First-principles data

crystal  space group  system  method  remark  result  expt.
Au3Pd2  #71  -  HSE06  -  calculated energy gap 0.00 eV  -
In2MnPd3  #123  -  r²SCAN  -  mean Bader basin volume V_Bader of Mn 11.7 Å3; mean Bader basin volume V_Bader of Pd 18.6 Å3; mean Bader basin volume V_Bader of In 16.1 Å3  -
As3Ca2Zn2  #12  -  r²SCAN  -  1D u_rms(Ca) at 0 K 0.053 angstrom; 1D u_rms(Zn) at 0 K 0.048 angstrom; 1D u_rms(As) at 0 K 0.042 angstrom  -
BaSe3  #113  p-type carriers  r2SCAN + spin-orbit coupling  The undoped crystal's own electrons and holes change the coefficient by 10 μV/K or more up to 10¹⁸ per cm³ at 900 K, and the second set's often at heavier doping and lower temperature too. Those values hang on the gap, and on giving electrons and holes the same relaxation time. r2SCAN usually makes a gap too narrow. HSE06 gives these bands a gap of 1.85 eV  thermopower S with 1e+18 carriers/cm³ at 900 K 766 uV/K; thermopower S with 1e+19 carriers/cm³ at 900 K 612 uV/K; thermopower S with 1e+20 carriers/cm³ at 900 K 415 uV/K; thermopower S with 1e+21 carriers/cm³ at 900 K 221 uV/K  -
YMgAlSe4  Imma  V on Mg's site  r2SCAN+rVV10 with HSE06 band edges  further charges may be stable  0–0 transition energy for hole capture starting from charge state 0 0.80 eV; relaxation energy for hole capture in charge state 0 0.31 eV; mean phonon energy of the q → q + 1 hole-capture transition with q = 0 26 meV; lower-bound Huang-Rhys factor for capture of a hole by the defect with charge 0 11.9; classical barrier height E_b for nonradiative h⁺ capture at q = 0 0.20 eV; vertical emission energy for radiative hole capture by the 0 state 0.50 eV  -
BaMgNa2O8V2  #147  -  PBEsol  without LO-TO splitting  highest Γ-point phonon frequency 902 1/cm  -
BaFGeSc  #129  (110)-plane biaxial strain: +2%  PBEsol  -  lowest zone-center optical phonon frequency (negative if imaginary) 45.86 1/cm  -
Hf3Rh3Ti2  #193  -  r²SCAN  -  shortest Ti–Ti distance 2.60 angstrom; NN Ti–Rh separation 2.72 angstrom; NN Hf–Rh separation 2.76 angstrom  -
Hg2S3TeZn2  #156  (11-20) slab, film 6.1 angstroms in thickness  LDA  -  surface EA 4.25 eV  -
ZnNiCoO(PO4)2  Pnma  -  r2SCAN+U  -  V_zz(Zn) 1.83 ×10²¹ V/m²; η_Q(Zn) 0.76; abs(C_Q) for Zn 5.40 MHz; frequency of the uppermost Zn NQR line 1.49 MHz; V_zz(Ni) -3.73 ×10²¹ V/m²; η_Q(Ni) 0.73  -
Ir2CuPt  Fm-3m  -  PET-OMat-S (machine-learned potential)  doubtful: the cell is unstable against strain in DFT  second-order elastic constant C11 145.4 GPa; second-order elastic constant C12 299.4 GPa; second-order elastic constant C44 125.1 GPa  -
RbClO3  R3m  -  r2SCAN0  the highest of several in any direction  wavenumber of the LO mode at the zone centre 1096 1/cm  -
amorphous Ge–As–Se–S (8 at.% Ge, 7 at.% As, 78 at.% Se and 7 at.% S)  -  -  r2SCAN+rVV10  a learned potential made the glass  density ρ 4.095 g/cm^3; modulus of elasticity in tension 13.055 GPa; ⟨CN⟩ 2.237; mean bond distance 2.362 angstrom; E_form -0.003 eV atom⁻¹  -
PrAs2  P21/c  -  r²SCAN  -  energy separation between the two highest valence bands 0.66 eV  -
Ge3O9TiTl2  #176  -  r²SCAN  -  electron effective mass in the ab plane 2.1 m_0; effective electron mass in the c direction 0.60 m_0  -
ReSSe  #12  -  r2SCAN+rVV10  -  mean density of states in a window of roughly ±0.2 eV centred on E_F 0.734 states/eV per atom  -
Ga3Cl7  Pna21  -  r2SCAN+rVV10  -  4s orbital population per Ga atom (occupied states) 1.2; Ga 4s-band center vs. VBM (occupied states) -4.53 eV; 4p orbital population per Ga atom (occupied states) 1.2; 3p orbital population per Cl atom (occupied states) 5.4; Cl 3p-band center vs. VBM (occupied states) -2.05 eV  -
SeTi  #62  -  r²SCAN  metallic, and in good metals electrons carry most of the heat  ratio of bulk modulus to shear modulus 1.58; longitudinal sound velocity 5.76 km/s; transverse elastic wave velocity v_t 3.38 km/s; v_m 3.74 km/s; θ_Debye 429 K; theoretical minimum κ_L 1.0 W/mK  -
Bi2Cu2O2SeTe  #99  (101) slab, top layer Bi, then Cu, from the bulk band edges  r²SCAN  -  surface ionisation energy 3.74 eV  -
CaCu5-type Cu5Y  -  -  r²SCAN  -  bare conduction-electron plasma energy E_p 6.05 eV; minimum unscreened plasma energy over polarizations 4.90 eV; lowest-energy plasmon 12.47 eV; quasi-static Q_LSPR (−ε_1/ε_2) at 633 nm 0.87; fraction of incident sunlight absorbed by an opaque specimen 28 %; visible transmittance T_vis at a film thickness of 10 nm 38 %  -
Co2N5TaZr2  #8  -  r²SCAN  -  energy gain of the FM state over the most stable alternative spin configuration -35 meV per magnetic atom  -
Fe2LaO8Sr3  #38  -  HSE06  -  calculated energy gap 0.97 eV  -
Sb2SnTe3  #164  -  r2SCAN+rVV10  -  mean Bader basin volume V_Bader of Sn 24.0 Å3; mean Bader basin volume V_Bader of Sb 28.6 Å3; mean Bader basin volume V_Bader of Te 36.7 Å3  -
C18H18Br2N2  P21/c  P on N's site  HSE06  -  (+2/0) level relative to the valence band maximum 0.28 eV; (+2/0) level's depth below the conduction band minimum 3.87 eV  -
ErNi10Si2  #129  -  r²SCAN  -  lightness (L*) 82; a* 0.00; color parameter b* 1; C*_ab 1  -
MoO6Sr3  #12  -  r²SCAN  -  single-crystal elastic constant C46 -13.5 GPa  -
S5Sn4  #87  -  mBEEF  -  mean density of states in a window of roughly ±0.2 eV centred on E_F 0.399 states/eV per atom  -
CaGa2S3Se  P1  -  SevenNet-l3i5 (machine-learned potential)  -  V/N 25.2 Å3/atom  -
SnSi2O6  C2/c  holes  HSE06 + spin-orbit coupling  -  thermopower S with 1e+18 carriers/cm³ at 900 K 833 uV/K; thermopower S with 1e+19 carriers/cm³ at 900 K 634 uV/K; thermopower S with 1e+20 carriers/cm³ at 900 K 436 uV/K; thermopower S with 1e+21 carriers/cm³ at 900 K 237 uV/K  -
O6RuSr4  #167  -  r²SCAN  -  pressure derivative of the band gap -8.4 meV/GPa; calculated bandgap volume deformation potential α_V 0.88 eV; calculated rate of change of the minimum vertical gap with the natural logarithm of volume 0.88 eV; d ln M/d ln V 0.11; K 105 GPa  -
Ca2Cu4Mg3  #12  -  r²SCAN  -  lightness (L*) 90; a* -1; color parameter b* 10; C*_ab 10  -
InO6Sr2Ta  #12  cell parameters taken from Sr2GaTaO6  HSE06  -  calculated direct band gap 6.394 eV  unstrained InO6Sr2Ta (P21/c): band gap = 3.84 eV (powder, diffuse reflectance)